According to r2SCAN, Ag₂Mo₂O₇ (P-1) has a volume per atom of 13.5 Å^3/atom. In the lab, Ag2Mo2O7 (P-1) shows a volume of 13.36 Å³/atom (diffraction).

According to r2SCAN, TaCo₂B₂ (I4/mmm) (-2.25% (110) biaxial strain) has a volume per atom of 9.2 Å^3/atom.

According to r2SCAN, RbNaMg₂P₂ (P4mm) has a volume per atom of 25.1 Å^3/atom.

According to r2SCAN+rVV10, CsAuTlIn₃ (P4/mmm) has a volume per atom of 30.1 Å^3/atom.

According to PET-MAD-S 1.6 (machine-learned potential), Mg₆Zr₃Sc₅ (Amm2) has a volume per atom of 23.5 Å^3/atom.

According to r2SCAN+U+rVV10, KCoScCl₆ (C2) has a volume per atom of 26.6 Å^3/atom.

According to vdW-DF-cx, Cs₂KRbCa₄Sb₄ (I4mm) (ε_[100] = -1.5%, uniaxial) has a volume per atom of 40.6 Å^3/atom.

At the r2SCAN level, CaNi₇Pt₅₆ (Fm-3m) shows a volume per atom of 15.0 Å^3/atom.

At the PET-OMat-S (machine-learned potential) level, MgZnSeTe (Cc) shows a volume per atom of 28.4 Å^3/atom.

According to r2SCAN+rVV10, Rb₂PbBi₂ (C2/m) has a volume per atom of 40.5 Å^3/atom.

According to r2SCAN, Ac₂AgOsO₈ (P-1) has a volume per atom of 14.2 Å^3/atom.

According to r2SCAN, 2H-LiTaSe₂ (P6₃/mmc) has a volume per atom of 18.0 Å^3/atom.